formula & space group & system & method & remark & result & observed \\
\hline
a-Ni$_{0.69}$Nb$_{0.24}$W$_{0.07}$ & - & - & r²SCAN & a learned potential made the glass & mass density ρ$_m$ 9.909 g cm⁻³; energy of formation ΔE$_f$ -0.059 eV per atom & - \\
zinc blende gallium arsenide & F-43m, cubic & H–N complex (H$_{\mathrm{i}}$–N$_{\mathrm{As}}$) & r²SCAN & the host may rearrange around N_As–H_i(-1) & acceptor ionization energy (0/1-) 0.90 eV & - \\
Ga$_2$TeSe & - & 2D sheet, untwisted bilayer, Se facing a hollow of the other layer & HSEsol & doubtful & ionization potential 5.3 eV & - \\
Ce$_3$BiO$_4$ & P4/mmm, no. 123 & - & r2SCAN+U & - & net magnetic moment μ 0.3 μB per atom & - \\
In$_3$Pt$_2$Sr$_2$ & C2/m, monoclinic & - & r²SCAN & - & formation energy -0.8 eV per atom & - \\
stannite-type ZnAg$_2$GeS$_4$ & - & temperature: 900, bands: hse06, carriers: holes, doping: 19 & strained cells' stresses (r2SCAN) & - & longitudinal elastic constant c$_l$ (input to AMSET) 94 GPa & - \\
cadmium germanium arsenide & P-4m2, tetragonal & - & GGA-PBEsol & - & elastic constant C$_{13}$ 48.59 GPa; elastic constant C$_{33}$ 88.96 GPa; elastic constant C$_{44}$ 32.53 GPa; ν$_{VRH}$ 0.334; isotropic aggregate V$_P$ 4.008 km s⁻¹; S-wave velocity of the polycrystalline material 2.000 km s⁻¹ & CdGeAs2 (I-42d): Poisson's ratio 0.315, longitudinal speed of sound 3.78 km/s \\
Sn$_3$Si$_3$N$_8$ & R-3m, rhombohedral & - & HISS+SOC & - & theoretical minimum vertical band gap 4.131 eV; harmonic average of the effective mass of holes over crystal directions 1.045 m_e; G$_{Hill}$ 166.1 GPa; Young's modulus (Voigt–Reuss–Hill average) 413.9 GPa; elastic constant C$_{11}$ 524.0 GPa; elastic constant C$_{12}$ 157.5 GPa & - \\
Ag$_2$BaTe$_2$ & Pnma, orthorhombic & neutral Te monovacancy (V$_{\mathrm{Te}}$), Te-rich growth conditions, 4c site at fractional coordinates (0.31, 0.25, 0.52) & r2SCAN+rVV10 & - & formation energy of the unrelaxed defect 3.50 eV; variation of the total magnetic moment 0.0 μ_B & - \\
Au$_4$AgY & F-43m, cubic & - & r²SCAN & - & occupation n_4d per Y atom 2.1; normalized first moment of the occupied Y 4d projected density of states about E$_F$ -3.06 eV; occupation n_4d per Ag atom 9.9; normalized first moment of the occupied Ag 4d projected density of states about E$_F$ -4.60 eV; occupation n_5d per Au atom 9.7; normalized first moment of the occupied Au 5d projected density of states about E$_F$ -4.94 eV & - \\
amorphous Si75Sr25 oxynitride with 67% N & - & - & r2SCAN+rVV10 & a learned potential made the glass & dens. 3.37 g cm⁻³ & - \\
CdInCl3 & Pnma & - & r2SCAN+rVV10 & - & cadmium electric field gradient (V$_{zz}$) 2.74 ×10²¹ V/m²; EFG asymmetry (Cd) 0.52; indium electric field gradient (V$_{zz}$) -1.85 ×10²¹ V/m²; EFG asymmetry (In) 0.52; abs(C$_Q$) for In 34.5 MHz; max. NQR freq. (In) 5.63 MHz & - \\
AlN & - & Fe migration by the interstitial mechanism, wurtzite, charge +2 & RPA+ on r2SCAN's orbitals & At the highest saddle the closed shell isn't the lowest electronic state; If the spin changes on the way, to 4 unpaired electrons, the barrier in r2SCAN could be as low as 1.30 eV; In HSE06 the form with 4 unpaired electrons is 0.10 eV lower, and its own barrier is 1.11 eV; If the spin changes on the way, to 2 unpaired electrons, the barrier in r2SCAN in the smaller cell could be as low as 1.97 eV; this method missed its lab check & migration energy barrier E$_m$ within the (0 0 1) plane 3.29 eV & - \\
Sn$_3$PtBa & I4mm, tetragonal & - & PBEsol+SOC & - & maximum phonon energy 23 meV & - \\
Mg$_2$LaH$_7$ & P4$_1$2$_1$2, tetragonal & - & r2SCANh & - & formation energy -0.5 eV per atom & - \\
MgScCBr & P6$_3$mc, hexagonal & - & r²SCAN & - & mass per unit volume 3.71 g cm⁻³; signed distance to the hull of all other phases (positive above) 45 meV/atom; E$_{coh}$ per atom 4.59 eV per atom & - \\
Cu$_2$BaSiSe$_4$ & P3$_2$21, trigonal & - & r²SCAN & - & occupation n_5p per Ba atom 6.0; band center ε_5p − E$_{VBM}$ of occupied Ba states -13.02 eV; occupation n_3d per Cu atom 9.8; band center ε_3d − E$_{VBM}$ of occupied Cu states -1.64 eV; occupation n_3p per Si atom 2.3; occupation n_4p per Se atom 4.9 & - \\
Hf$_4$S$_5$SeTe$_2$ & Pm, monoclinic & 2D sheet, number of layers: 1 & HSE06+D3 & - & cleaving energy 0.2 J/m² & - \\
Li3Ga3As4O12 & P21212 & - & HSE & - & theoretical direct band gap 4.77 eV & - \\
V2AlC MAX phase & P63/mmc & at 300 K & r²SCAN & - & cubic force at classical thermal amplitudes (% of harmonic) 12; 4ph percentage of the scattering rate of heat-carrying modes 14; Wigner coherence term as a percentage of total κ$_L$ 0.00 & - \\
Al$_3$YO$_6$ & Pc, monoclinic & - & r²SCAN & - & shear modulus μ 71.3 GPa; Young's modulus (Y) 187 GPa & - \\
Fe$_2$Cu$_2$Sr$_3$O$_5$S$_2$ & I4/mmm, tetragonal & - & r²SCAN & - & K/G 1.97; longitudinal sound velocity v$_L$ 5.76 km s⁻¹; shear sound velocity 3.17 km s⁻¹; mean sound speed 3.53 km s⁻¹; Θ$_D$ 432 K; κ$_L$,min 1.1 W/m-K & - \\
manganese distannide & I4/mcm, tetragonal & - & GGA-PBEsol & - & formation energy 0.0 eV per atom & formation enthalpy -27.4 kJ/mol (tetragonal, 298 K) \\
C$_4$H$_{14}$CdCl$_2$N$_2$O$_5$S & P2$_1$, monoclinic & - & r2SCAN+rVV10 shifted to the HSE06 gap & - & direct absorption onset at α = 1 μm⁻¹ 6.41 eV; theoretical absorption threshold measured from the band-gap energy 0.49 eV; direct absorption onset at α = 10 μm⁻¹ 6.91 eV; α at 589 nm (direct transitions only) 0.00 per μm; maximum theoretical PV efficiency for a 0.5-micrometer-thick absorber (direct absorption only) 0.0 % & - \\
MnGe$_2$F$_6$ & P2$_1$/c, monoclinic & - & r2SCAN+U & - & T$_N$ 2.3 K; T$_{ord}$ (mean field) 2.9 K; Curie–Weiss temperature -1.6 K; magnon band width 0.36 meV; spin-wave velocity along the fastest direction 0.18 km s⁻¹; magnon velocity (minimum) 0.11 km s⁻¹ & - \\
IrAlMnO$_6$ & P-31c, trigonal & - & HSE & - & theoretical E$_g$ (one spin channel) 3.26 eV & - \\
Zn$_4$YMg & Immm, orthorhombic & - & GGA-PBEsol & - & lowest optical phonon frequency at Γ (imaginary shown as negative) -71.45 cm⁻¹ & - \\
Co$_2$Fe$_3$TiP$_6$O$_{24}$ & R3, rhombohedral & - & r2SCAN+U & - & elastic stiffness constant C$_{11}$ 240 GPa; elastic stiffness constant C$_{12}$ 120 GPa; elastic stiffness constant C$_{13}$ 79.7 GPa; elastic stiffness constant C$_{33}$ 178 GPa; elastic stiffness constant C$_{44}$ 34.7 GPa; elastic stiffness constant C$_{14}$ 4.8 GPa & - \\
ThTe3 & Cmcm & - & r2SCAN+rVV10 & - & energy cost of exfoliation per unit area (ΔE$_{exf}$) 15.6 meV/Å^2; energy cost per atom of exfoliating a layer 54 meV/atom; exfoliation energy E$_{exf}$ referenced to a more stable stacking sequence 18.1 meV/Å^2 & - \\
FeY$_4$As$_4$O & Pc, monoclinic & - & r2SCAN+rVV10 & - & net magnetic moment μ 0.0 μB per atom & - \\
NbTiB & Cmcm, orthorhombic & spin-orbit: if heavy & r2SCAN with the coupling to phonons & - & Sommerfeld coefficient γ (r2SCAN, SOC-corrected where applicable) 11.74 mJ/(mol K²) & - \\
Sr4CaO5 & I4/m & at 300 K & r²SCAN & - & grain-interior phonon thermal conductivity parallel to a at 100 nm grain size 3.2 W/m-K; κ$_L$ ∥ b (within one 100 nm grain) 3.2 W/m-K; intragranular κ$_{lat}$ along the c axis (grain size 100 nm) 3.5 W/m-K & - \\